Computed values

hybrid DFT (HSE06) predicts that Sr₆AlMo₃O₁₄ (space group C2) has an ε_inf of 6.31, an index of refraction (n) of 2.51, a birefringence of 0.489, a below-bandgap Fresnel reflectance of 0.185 and an αe of 48.4 Å³ per formula unit. DFT (r2SCAN) gives AuIrS2 (space group P63/mmc) an ε_inf of 10.8, an ionic contribution to the dielectric constant of 0.27, an index of refraction (n) of 3.29, a birefringence of 0.185, a below-bandgap Fresnel reflectance of 0.285 and an αe of 14.1 Å³ per formula unit. DFT (r2SCAN) predicts that Mg(NO₃)₂ (magnesium nitrate) (space group Pa3̄) has an ε_inf of 2.36, an ionic contribution to the dielectric constant of 2.23, an index of refraction (n) of 1.54, a birefringence of 0.000, a below-bandgap Fresnel reflectance of 0.045 and an αe of 8.01 Å³ per formula unit. r²SCAN and r²SCAN+rVV10 gives CaYCuTe2Se (space group Cmcm) an ε_inf of 8.72, an ionic contribution to the dielectric constant of 9.03, an index of refraction (n) of 2.95, a birefringence of 0.060, a below-bandgap Fresnel reflectance of 0.244 and an αe of 26.7 Å³ per formula unit. r²SCAN and HSE06 gives Cu₂MoO₅ (space group C2/m) an ε_inf of 4.05, an ionic contribution to the dielectric constant of 4.60, an index of refraction (n) of 2.01, a birefringence of 0.168, a below-bandgap Fresnel reflectance of 0.113 and an αe of 12.8 Å³ per formula unit. DFT (r2SCAN) predicts that weberite-type La₃TaO₇ (space group Cmcm) (remark: has imaginary modes) has an ε_inf of 4.42, an ionic contribution to the dielectric constant of 59.3, an index of refraction (n) of 2.10, a birefringence of 0.015, a below-bandgap Fresnel reflectance of 0.126 and an αe of 21.3 Å³ per formula unit. hybrid DFT (HSE06) gives Ag₃IrF₇ (space group Cm) an ε_inf of 3.10, an index of refraction (n) of 1.76, a birefringence of 0.090, a below-bandgap Fresnel reflectance of 0.076 and an αe of 15.7 Å³ per formula unit. DFT (r2SCAN) predicts that In₇AlAs₈ (space group F4̄3m) has an ε_inf of 11.97. r²SCAN and r²SCAN+rVV10 gives RbSb₂ (space group C2/m) an ε_inf of 8.00, an ionic contribution to the dielectric constant of 2.84, an index of refraction (n) of 2.83, a birefringence of 0.914, a below-bandgap Fresnel reflectance of 0.228 and an αe of 20.1 Å³ per formula unit. DFT (r2SCAN) predicts that Ba₂Ge₅Si₃O₁₈ (space group P6̄) has an ε_inf of 2.94, an ionic contribution to the dielectric constant of 5.77, an index of refraction (n) of 1.72, a birefringence of 0.017, a below-bandgap Fresnel reflectance of 0.069 and an αe of 35.5 Å³ per formula unit. hybrid DFT (HSE06) predicts that Ca3ZnO4 (space group Pmn21) has an ε_inf of 3.15, an index of refraction (n) of 1.78, a birefringence of 0.022, a below-bandgap Fresnel reflectance of 0.078 and an αe of 12.0 Å³ per formula unit. hybrid DFT (HSE06) gives CrN₂ (chromium dinitride) (space group P6̄m2) an ε_inf of 20.5, an index of refraction (n) of 4.53, a birefringence of 0.304, a below-bandgap Fresnel reflectance of 0.408 and an αe of 4.83 Å³ per formula unit. DFT (r2SCAN) predicts that K2TiO3 (space group Cmcm) has an ε_inf of 3.12, an ionic contribution to the dielectric constant of 9.65, an index of refraction (n) of 1.77, a birefringence of 0.187, a below-bandgap Fresnel reflectance of 0.077 and an αe of 9.39 Å³ per formula unit. hybrid DFT (HSE06) predicts that CoBO₃ (space group R3̄c) has an ε_inf of 5.03, an index of refraction (n) of 2.24, a birefringence of 0.094, a below-bandgap Fresnel reflectance of 0.147 and an αe of 5.36 Å³ per formula unit. hybrid DFT (HSE06) predicts that BaSn2IF5 (space group Pmma) has an ε_inf of 3.87, an index of refraction (n) of 1.97, a birefringence of 0.229, a below-bandgap Fresnel reflectance of 0.106 and an αe of 21.6 Å³ per formula unit. DFT (r2SCAN) predicts that Ag5(AsO4)Se (space group P4/nmm) has an ε_inf of 6.57, an ionic contribution to the dielectric constant of 7.47, an index of refraction (n) of 2.56, a birefringence of 0.211, a below-bandgap Fresnel reflectance of 0.192 and an αe of 27.9 Å³ per formula unit. PBEsol+U gives CaRuO₃ (calcium ruthenium trioxide) (space group P6₃22) an ε_inf of 7.75, an ionic contribution to the dielectric constant of 6.45, an index of refraction (n) of 2.78, a birefringence of 1.731, a below-bandgap Fresnel reflectance of 0.222 and an αe of 11.0 Å³ per formula unit. hybrid DFT (HSE06) gives Sr₂ScAlS₅ (space group Cmc2₁) an ε_inf of 4.91, an index of refraction (n) of 2.22, a birefringence of 0.079, a below-bandgap Fresnel reflectance of 0.143 and an αe of 27.8 Å³ per formula unit. r²SCANh gives TiPoO4 (space group Pnna) an ε_inf of 6.22, a frequency of the lowest Γ-point optical mode of 37 cm-1 and a maximum zone-center phonon frequency with LO-TO splitting of 785 cm-1. hybrid DFT (HSE06) predicts that IrSi₃As₂ (space group P1) has an ε_inf of 15.5, an index of refraction (n) of 3.93, a birefringence of 0.225, a below-bandgap Fresnel reflectance of 0.353 and an αe of 21.5 Å³ per formula unit. hybrid DFT (HSE06) gives rock-salt scandium mononitride an ε_inf of 8.46, an index of refraction (n) of 2.91, a birefringence of 0.000, a below-bandgap Fresnel reflectance of 0.238 and an αe of 3.87 Å³ per formula unit. In experiments on it, the refractive index is 2.46. In experiments on ScN (Fm-3m), the electronic permittivity is 8.3 (film, spectroscopic ellipsometry). hybrid DFT (HSE06) predicts that BaLaAgTeS₂ (space group Cmcm) has an ε_inf of 5.64, an index of refraction (n) of 2.37, a birefringence of 0.183, a below-bandgap Fresnel reflectance of 0.166 and an αe of 26.3 Å³ per formula unit. hybrid DFT (HSE06) predicts that cubic perovskite rubidium lead fluoride has an ε_inf of 2.57, an index of refraction (n) of 1.60, a birefringence of 0.000, a below-bandgap Fresnel reflectance of 0.054 and an αe of 9.06 Å³ per formula unit. r²SCAN and HSE06 predicts that La₃MnAlS₇ (space group P6₃) has an ε_inf of 6.09, an ionic contribution to the dielectric constant of 12.3, an index of refraction (n) of 2.47, a birefringence of 0.004, a below-bandgap Fresnel reflectance of 0.179 and an αe of 41.5 Å³ per formula unit. DFT (r2SCAN) predicts that scheelite-type barium molybdate (space group I4₁/a) has an ε_inf of 3.38, an ionic contribution to the dielectric constant of 6.05, an index of refraction (n) of 1.84, a birefringence of 0.007, a below-bandgap Fresnel reflectance of 0.087 and an αe of 10.6 Å³ per formula unit. DFT (r2SCAN) predicts that alpha-NbO2 (space group I41/a) has an ε_inf of 9.74, an ionic contribution to the dielectric constant of 21.2, an index of refraction (n) of 3.12, a birefringence of 0.036, a below-bandgap Fresnel reflectance of 0.265 and an αe of 6.27 Å³ per formula unit. As measured, it has an electronic permittivity of 7.2 (low-temperature phase (distorted rutile), in the basal plane, 298 K, IR reflectance oscillator fit). r²SCAN and r²SCAN+rVV10 gives HgGeSe (space group Pmn2₁) an ε_inf of 13.6, an ionic contribution to the dielectric constant of 5.32, an index of refraction (n) of 3.69, a birefringence of 0.321, a below-bandgap Fresnel reflectance of 0.329 and an αe of 15.2 Å³ per formula unit. DFT (r2SCAN) predicts that Fe₂SeS₃ (space group Pm) has an ε_inf of 16.3, an ionic contribution to the dielectric constant of 4.09, an index of refraction (n) of 4.03, a birefringence of 0.440, a below-bandgap Fresnel reflectance of 0.363 and an αe of 17.0 Å³ per formula unit. r²SCAN+U and HSE06 predicts that Cs₄Mn₂PdF₁₂ (space group I4₁/amd) has an ε_inf of 2.40, an ionic contribution to the dielectric constant of 4.03, an index of refraction (n) of 1.55, a birefringence of 0.027, a below-bandgap Fresnel reflectance of 0.046 and an αe of 26.7 Å³ per formula unit. DFT (r2SCAN) predicts that cadmium germanium phosphide chalcopyrite has an ε_inf of 10.8, an ionic contribution to the dielectric constant of 2.39, an index of refraction (n) of 3.29, a birefringence of 0.025, a below-bandgap Fresnel reflectance of 0.285 and an αe of 16.4 Å³ per formula unit. In the lab, it shows an electronic permittivity of 9.85 (chalcopyrite), a refractive index of 3.15 (chalcopyrite, at 10600 nm) and a size of the birefringence of 0.0135 (at 2100 nm, optically positive, prism). hybrid DFT (HSE06) predicts that InRhO₃ (space group Pnma) has an ε_inf of 6.44, an index of refraction (n) of 2.54, a birefringence of 0.032, a below-bandgap Fresnel reflectance of 0.189 and an αe of 8.49 Å³ per formula unit. hybrid DFT (HSE06) predicts that VWSe₂S₂ (space group P6̄m2) has an ε_inf of 13.1, an index of refraction (n) of 3.62, a birefringence of 1.673, a below-bandgap Fresnel reflectance of 0.321 and an αe of 22.1 Å³ per formula unit.